Simulation summary

| Formula | Symmetry | Functional | Result | lab value |
|---|---|---|---|---|
| trigonal Zr3Ir2 | P-3m1, no. 164 | DFT-r2SCAN | wavelength of the dip in reflectivity 400 nm; reflectivity at the bottom of the spectral dip 37 % | - |
| monoclinic Y2TiTe4 | C2/m, no. 12 | r2SCAN+rVV10 | mean atoms-in-molecules (AIM) basin volume for Y 16.3 Å³; mean atoms-in-molecules (AIM) basin volume for Ti 13.4 Å³; mean atoms-in-molecules (AIM) basin volume for Te 42.4 Å³ | - |
| rhombohedral Sc4RuZnGa2 | R-3m, no. 166 | DFT-r2SCAN | ρλ along the worst axis 23.8 ×10⁻¹⁶ Ω m² | - |
| K3PmBi2Se6 | C2/m | r2SCAN+rVV10 | E_f -1.30 eV atom⁻¹ | - |
| monoclinic Cu2MgSiSeS3 | Cm, no. 8 | GW (G0W0 from r2SCAN) | quasiparticle weight at the valence band maximum 0.72; Z factor at the conduction band edge 0.80 | - |
| P21/c Ca3WO6(10-1) on F-43m InSb(110) | - | r2SCAN+rVV10 with HSE06 band edges | ΔEv (film relative to the substrate) -3.61 eV | - |
| P63/mcm Hf5Si3(10-10) on Fm-3m Yb(110) | - | r2SCAN+rVV10 | interface separation energy 2.38 J/m2; shortest interfacial contact distance 2.94 Å | - |
| Co2Al5 | P63/mmc | B3LYP | θD 612 K | Debye temperature = 601 K (single crystal, calorimetric, relaxation calorimetry) |